Simulation summary

CaY3In2 (space group No. 51) was studied in DFT-r2SCAN, where its compression modulus equals 51 GPa.
Within DFT-PBEsol, VCo3S4 (space group No. 215) is found to have a compression modulus of 70 GPa.
Within DFT-PBEsol, BaSrZn4 (space group No. 71) is found to have a compression modulus of 37 GPa.
Experiment gives NiCO3 (R-3c) a bulk modulus of 131 GPa (calcite structure, powder, 300 K, high-pressure energy-dispersive XRD). Within r²SCAN+U, gaspéite (NiCO3) is found to have a compression modulus of 146 GPa.